compound & method & volume of the unit cell \\
\hline
Mn2GaNi (F-43m, Z = 4, X-ray diffraction) & experiment & 206.1 Å³, or 12.88 Å³ per atom \\
SiC (hexagonal (listed as wurtzite), P63mc, Z = 6) & experiment & 124.2 Å³, or 10.35 Å³ per atom \\
YB4Rh4 (P42/nmc, Z = 2, diffraction) & experiment & 208.6 Å³, or 11.59 Å³ per atom \\
V2O5 (Pmn21, Z = 2, diffraction) & experiment & 177.7 Å³, or 12.69 Å³ per atom \\
PrGaCo (Pnma, 12 atoms per cell, diffraction) & experiment & 230.1 Å³, or 19.17 Å³ per atom \\
LaNi2 (MgCu2 type, Fd-3m, 24 atoms per cell) & experiment & 403.1 Å³, or 16.80 Å³ per atom \\
Ni6BSi2 (Fe2P type, P-62m, Z = 1) & experiment & 93.44 Å³, or 10.38 Å³ per atom \\
Nd4Os6O19 (I23, 58 atoms per cell, diffraction) & experiment & 718.6 Å³, or 12.39 Å³ per atom \\
Ce3Sb5Pd6 (Pmmn, Z = 2, diffraction) & experiment & 604.1 Å³, or 21.58 Å³ per atom \\
BH6CN3F4 (R3m, hexagonal axes, 45 atoms per cell, diffraction) & experiment & 437.8 Å³, or 9.73 Å³ per atom \\
NH4H2PO4 (I-42d, Z = 4, powder X-ray diffraction) & experiment & 424.7 Å³, or 8.85 Å³ per atom \\
C10H20CuN2O4 (P1, Z = 1, 295 K, diffraction) & experiment & 303.2 Å³, or 8.20 Å³ per atom \\
LaRuSiH (P4/nmm, 8 atoms per cell) & experiment & 136.3 Å³, or 17.04 Å³ per atom \\
KI (Pnma, 8 atoms per cell, diffraction) & experiment & 315.8 Å³, or 39.48 Å³ per atom \\
Ti (hcp, P63/mmc, 2 atoms per cell) & experiment & 35.5 Å³, or 17.75 Å³ per atom \\
TbBe13 (Fm-3c, Z = 8) & experiment & 1077 Å³, or 9.62 Å³ per atom \\